| Compound | Symmetry | experimental value | Functional | Remark | Result |
|---|---|---|---|---|---|
| C18H24O2 | P-1 | - | r²SCAN+rVV10 | - | 45 component of the elastic stiffness tensor in Voigt notation -0.1 GPa; 46 component of the elastic stiffness tensor in Voigt notation -1.0 GPa; 56 component of the elastic stiffness tensor in Voigt notation 2.4 GPa |
| Pd2CuGa | I4/mmm | - | r2SCAN | - | 11 component of the elastic stiffness tensor in Voigt notation 237 GPa; 12 component of the elastic stiffness tensor in Voigt notation 139 GPa; 13 component of the elastic stiffness tensor in Voigt notation 155 GPa; 33 component of the elastic stiffness tensor in Voigt notation 205 GPa; 44 component of the elastic stiffness tensor in Voigt notation 86.5 GPa; 66 component of the elastic stiffness tensor in Voigt notation 75.4 GPa |
| In1 Nb2 Ti1 | P4/mmm | - | r2SCAN | elastically unstable | 11 component of the elastic stiffness tensor in Voigt notation 151 GPa; 12 component of the elastic stiffness tensor in Voigt notation 199 GPa; 13 component of the elastic stiffness tensor in Voigt notation 89.9 GPa; 33 component of the elastic stiffness tensor in Voigt notation 247 GPa; 44 component of the elastic stiffness tensor in Voigt notation 70.2 GPa; 66 component of the elastic stiffness tensor in Voigt notation 114 GPa |
| Ca5 Co2 O12 Sc2 | C2 | - | r²SCAN+U | - | 11 component of the elastic stiffness tensor in Voigt notation 201 GPa; 12 component of the elastic stiffness tensor in Voigt notation 70.3 GPa; 13 component of the elastic stiffness tensor in Voigt notation 90.4 GPa; 22 component of the elastic stiffness tensor in Voigt notation 189 GPa; 23 component of the elastic stiffness tensor in Voigt notation 69.6 GPa; 33 component of the elastic stiffness tensor in Voigt notation 233 GPa |
| ThCr2Si2-type RbCo₂Se₂ | I4/mmm | - | r2SCAN | - | 11 component of the elastic stiffness tensor in Voigt notation 91.2 GPa; 12 component of the elastic stiffness tensor in Voigt notation 23.2 GPa; 13 component of the elastic stiffness tensor in Voigt notation 20.9 GPa; 33 component of the elastic stiffness tensor in Voigt notation 61.6 GPa; 44 component of the elastic stiffness tensor in Voigt notation 23.6 GPa; 66 component of the elastic stiffness tensor in Voigt notation 26.7 GPa |
| Nb2 Se4 Ta1 | C2/m | - | r2SCAN | - | 46 component of the elastic stiffness tensor in Voigt notation 16.9 GPa |
| B2 Fe4 Sc1 | Cmmm | - | r2SCAN | - | 44 component of the elastic stiffness tensor in Voigt notation 95.5 GPa; 55 component of the elastic stiffness tensor in Voigt notation 200 GPa; 66 component of the elastic stiffness tensor in Voigt notation 98.3 GPa |
| Na2ZrGe2O7 | P-1 | - | r2SCAN | - | 24 component of the elastic stiffness tensor in Voigt notation 3.6 GPa; 25 component of the elastic stiffness tensor in Voigt notation 5.4 GPa; 26 component of the elastic stiffness tensor in Voigt notation 0.7 GPa; 34 component of the elastic stiffness tensor in Voigt notation -2.0 GPa; 35 component of the elastic stiffness tensor in Voigt notation 4.0 GPa; 36 component of the elastic stiffness tensor in Voigt notation -7.4 GPa |
| Mg5In3 | Cmmm | - | r2SCAN | - | 44 component of the elastic stiffness tensor in Voigt notation 22.1 GPa; 55 component of the elastic stiffness tensor in Voigt notation 18.6 GPa; 66 component of the elastic stiffness tensor in Voigt notation 15.1 GPa |
| Ni1 Pd1 S4 | C2/c | - | r²SCAN+rVV10 | - | 11 component of the elastic stiffness tensor in Voigt notation 226 GPa; 12 component of the elastic stiffness tensor in Voigt notation 18.5 GPa; 13 component of the elastic stiffness tensor in Voigt notation 71.2 GPa; 22 component of the elastic stiffness tensor in Voigt notation 28.6 GPa; 23 component of the elastic stiffness tensor in Voigt notation 16.2 GPa; 33 component of the elastic stiffness tensor in Voigt notation 223 GPa |
| La5MnOs3O16 | P-1 | - | r²SCAN+U | - | 24 component of the elastic stiffness tensor in Voigt notation -0.7 GPa; 25 component of the elastic stiffness tensor in Voigt notation 5.6 GPa; 26 component of the elastic stiffness tensor in Voigt notation -11.5 GPa; 34 component of the elastic stiffness tensor in Voigt notation -5.7 GPa; 35 component of the elastic stiffness tensor in Voigt notation 2.4 GPa; 36 component of the elastic stiffness tensor in Voigt notation -10.0 GPa |
| Al3 Zn3 Zr2 | Pmmm | - | r2SCAN | - | 11 component of the elastic stiffness tensor in Voigt notation 212 GPa; 12 component of the elastic stiffness tensor in Voigt notation 62.4 GPa; 13 component of the elastic stiffness tensor in Voigt notation 60.5 GPa; 22 component of the elastic stiffness tensor in Voigt notation 208 GPa; 23 component of the elastic stiffness tensor in Voigt notation 59.6 GPa; 33 component of the elastic stiffness tensor in Voigt notation 212 GPa |
| Al2 B28 La1 | P1 | - | r2SCAN | - | 45 component of the elastic stiffness tensor in Voigt notation 13.6 GPa; 46 component of the elastic stiffness tensor in Voigt notation -3.6 GPa; 56 component of the elastic stiffness tensor in Voigt notation -0.4 GPa |
| H1 O12 P4 Tb1 | P2₁/c | - | r2SCAN | - | 44 component of the elastic stiffness tensor in Voigt notation 21.8 GPa; 55 component of the elastic stiffness tensor in Voigt notation 31.1 GPa; 66 component of the elastic stiffness tensor in Voigt notation 39.1 GPa; 15 component of the elastic stiffness tensor in Voigt notation 12.4 GPa; 25 component of the elastic stiffness tensor in Voigt notation 2.5 GPa; 35 component of the elastic stiffness tensor in Voigt notation 9.3 GPa |
| Be1 Li2 Si1 Te4 | I-4 | - | r²SCAN+rVV10 | - | 11 component of the elastic stiffness tensor in Voigt notation 52.1 GPa; 12 component of the elastic stiffness tensor in Voigt notation 20.2 GPa; 13 component of the elastic stiffness tensor in Voigt notation 30.5 GPa; 33 component of the elastic stiffness tensor in Voigt notation 44.9 GPa; 44 component of the elastic stiffness tensor in Voigt notation 25.2 GPa; 66 component of the elastic stiffness tensor in Voigt notation 15.8 GPa |
| Ni4 Pt1 Rh1 | P4/mmm | - | r2SCAN | - | 11 component of the elastic stiffness tensor in Voigt notation 374 GPa; 12 component of the elastic stiffness tensor in Voigt notation 141 GPa; 13 component of the elastic stiffness tensor in Voigt notation 183 GPa; 33 component of the elastic stiffness tensor in Voigt notation 282 GPa; 44 component of the elastic stiffness tensor in Voigt notation 141 GPa; 66 component of the elastic stiffness tensor in Voigt notation 82.3 GPa |
| Nb12GaSn3 | Pmmm | - | r2SCAN | - | 11 component of the elastic stiffness tensor in Voigt notation 235 GPa; 12 component of the elastic stiffness tensor in Voigt notation 142 GPa; 13 component of the elastic stiffness tensor in Voigt notation 139 GPa; 22 component of the elastic stiffness tensor in Voigt notation 242 GPa; 23 component of the elastic stiffness tensor in Voigt notation 128 GPa; 33 component of the elastic stiffness tensor in Voigt notation 247 GPa |
| P1 Pt5 Sc1 | P4/mmm | - | r2SCAN | - | 11 component of the elastic stiffness tensor in Voigt notation 316 GPa; 12 component of the elastic stiffness tensor in Voigt notation 213 GPa; 13 component of the elastic stiffness tensor in Voigt notation 151 GPa; 33 component of the elastic stiffness tensor in Voigt notation 366 GPa; 44 component of the elastic stiffness tensor in Voigt notation 60.8 GPa; 66 component of the elastic stiffness tensor in Voigt notation 135 GPa |
| Ca2 Ir1 O6 Zn1 | C2/m | - | r2SCAN | - | 44 component of the elastic stiffness tensor in Voigt notation 45.7 GPa; 55 component of the elastic stiffness tensor in Voigt notation 57.0 GPa; 66 component of the elastic stiffness tensor in Voigt notation 31.5 GPa; 15 component of the elastic stiffness tensor in Voigt notation -19.0 GPa; 25 component of the elastic stiffness tensor in Voigt notation -7.3 GPa; 35 component of the elastic stiffness tensor in Voigt notation -21.9 GPa |
| C₆H₂₂N₄OS₃Sn | P-1 | - | r²SCAN+rVV10 | - | 11 component of the elastic stiffness tensor in Voigt notation 27.5 GPa; 12 component of the elastic stiffness tensor in Voigt notation 14.6 GPa; 13 component of the elastic stiffness tensor in Voigt notation 13.7 GPa; 22 component of the elastic stiffness tensor in Voigt notation 31.2 GPa; 23 component of the elastic stiffness tensor in Voigt notation 14.6 GPa; 33 component of the elastic stiffness tensor in Voigt notation 26.1 GPa |
| As1 Bi1 Se3 | R3m | - | r²SCAN+rVV10 | - | 11 component of the elastic stiffness tensor in Voigt notation 87.6 GPa; 12 component of the elastic stiffness tensor in Voigt notation 35.1 GPa; 13 component of the elastic stiffness tensor in Voigt notation 20.1 GPa; 33 component of the elastic stiffness tensor in Voigt notation 38.7 GPa; 44 component of the elastic stiffness tensor in Voigt notation 18.0 GPa; 14 component of the elastic stiffness tensor in Voigt notation -6.9 GPa |
| γ′-Ni3Al | Pm-3m | C11 224.3 GPa (cubic, single crystal), C12 148 GPa (L1_2, single crystal, 298 K), C44 125 GPa (quoted from Yoo) | r2SCAN | - | 11 component of the elastic stiffness tensor in Voigt notation 276 GPa; 12 component of the elastic stiffness tensor in Voigt notation 166 GPa; 44 component of the elastic stiffness tensor in Voigt notation 154 GPa |
| O8 Ti5 | P1 | - | r²SCAN+U | - | 44 component of the elastic stiffness tensor in Voigt notation 72.6 GPa; 55 component of the elastic stiffness tensor in Voigt notation 83.9 GPa; 66 component of the elastic stiffness tensor in Voigt notation 76.4 GPa; 14 component of the elastic stiffness tensor in Voigt notation -2.1 GPa; 15 component of the elastic stiffness tensor in Voigt notation -7.6 GPa; 16 component of the elastic stiffness tensor in Voigt notation -11.6 GPa |
| Nb2 Pd1 S4 Se2 | C2/m | - | r²SCAN+rVV10 | - | 11 component of the elastic stiffness tensor in Voigt notation 43.2 GPa; 12 component of the elastic stiffness tensor in Voigt notation 13.1 GPa; 13 component of the elastic stiffness tensor in Voigt notation 22.9 GPa; 22 component of the elastic stiffness tensor in Voigt notation 171 GPa; 23 component of the elastic stiffness tensor in Voigt notation 32.7 GPa; 33 component of the elastic stiffness tensor in Voigt notation 165 GPa |